First-principles data

CsLiRu2O8 in C2/m / r2SCAN meta-GGA / Curie temperature 76 K / mean field temperature 130 K / Curie Weiss temperature 130 K / magnon bandwidth 108 meV
monoclinic ScNb$_{5}$Ru$_{6}$ in P2/m / r2SCAN meta-GGA / wavelength (dip in reflectance) 630 nm / reflectance (dip in reflectance) 55 %
rocksalt MgSe / HSE06 hybrid DFT / calculated band gap 2.65 eV [experiment: MgSe (zinc blende, F-43m): band gap = 4.05 eV (300 K)]
monoclinic Mg$_{4}$Fe$_{3}$GaO$_{4}$(BO$_{3}$)$_{4}$ in Pm / r²SCAN+U, with HSE06's ε∞ / static dielectric constant 11.3
trigonal ScRh$_{3}$Ga$_{2}$ in P$\bar{3}$m1, (0001)-oriented surface, outermost layer a half layer of Rh, subsurface Ga / r2SCAN meta-GGA / surface energy 1.82 J/m²
monoclinic Sc$_{2}$Pd$_{2}$Ga$_{3}$ in C2/m / r2SCAN meta-GGA / unscreened plasma energy of free electrons 4.11 eV / least unscreened plasma energy over polarisations 3.02 eV / lowest plasmon 13.57 eV / plasmonic quality −ε1/ε2 at 633 nm 0.35 / sunlight absorbed by an opaque piece 39 % / daylight through a 10 nm film 32 %
SrY2O4 in Fd-3m / DFT-LDA / calculated band gap 3.82 eV [experiment: SrY2O4 (Pnma): band gap = 6.1 eV (vacuum-ultraviolet reflectance)]
Sc2SeS in R3m / r2SCAN meta-GGA / colour CIELAB (L*) 71 / colour CIELAB (a*) 6 / colour CIELAB (b*) 29 / colour CIELAB (C*) 30
Bi(0001) on top of MgO(001) / r²SCAN+rVV10 with HSE06 band edges / electron barrier 4.11 eV
PtPd4Au4 in I4/mmm / PET-OMAD-S (machine-learned potential) / formation energy -0.06 eV per atom
monoclinic Ba$_{3}$Cu$_{2}$P$_{4}$ in C2/m / HISS / calculated band gap 0.00 eV
tetragonal Al$_{2}$GeS in I$\bar{4}$2d / r²SCAN's bands fitted to HSE06's (with spin-orbit coupling) / band gap of the bands used, in HSE06 with spin-orbit coupling 1.76 eV